First-principles data

According to AM05, HgSeTe₄Zn₄ [R3m] has a calculated band gap of 0.00 eV.

At the HSE06 hybrid DFT level, C7H5Cl5OTi [P-1] shows a calculated band gap of 3.07 eV.

At the HSE06 hybrid DFT level, C12H19BiCl2N2 [P-1] shows a calculated band gap of 4.66 eV.

According to HSE06 hybrid DFT, Bi₃LaS₆ [P2₁/m] has a calculated band gap of 1.88 eV.

According to HSE06 hybrid DFT, the (100) surface of Fe3Pt [I4/mmm] (5.5 Å film) has a calculated band gap of 0.00 eV.

According to HSE06 hybrid DFT, CsHICl [Pm] has a calculated band gap of 4.98 eV.

According to r2SCAN meta-GGA, La5CO4 [I4/m] has a calculated band gap of 0.00 eV.

According to RS-DDH, scheelite-type CaMoO₄ has a calculated band gap of 5.61 eV. In experiments on it, the band gap is 3.79 eV (tetragonal scheelite, powder, UV-vis diffuse reflectance).